Calculated properties

compound, symmetry, case, theory, result, measured
Y3BiSe2, "P-3m1, No. 164", -, hybrid DFT (HSE06), calculated band gap with SOC 0.00 eV, -
Y6RhSe3S2, "C2/m, No. 12", -, DFT (r2SCAN), ω_p 2.77 eV; rms electron group velocity at E_F 4.12 ×10⁵ m/s; resistivity–mean free path product (ρλ) 28.0 ×10⁻¹⁶ Ω m²; smallest intraband plasma frequency 2.20 eV; maximum plasma energy ħω_p 3.38 eV; ρλ product along the best axis 20.2 ×10⁻¹⁶ Ω m², -
Be2SiO4, I-42d, -, DFT (r2SCAN), shear modulus 128 GPa; Young modulus 317 GPa, Be2SiO4 (R-3): shear modulus 98.9 GPa (isotropic average of measured elastic constants)
La2GaN3, "C2/c, No. 15", "substitutional Mg impurity at the La site, 8f (0.24, 0.21, 0.85), at equilibrium with the competing phases the host would decompose into", r²SCAN with HSE06 band edges, defect formation energy at the valence band maximum (q = +2) 1.31 eV; defect formation energy at the valence band maximum (q = -1) 2.99 eV, -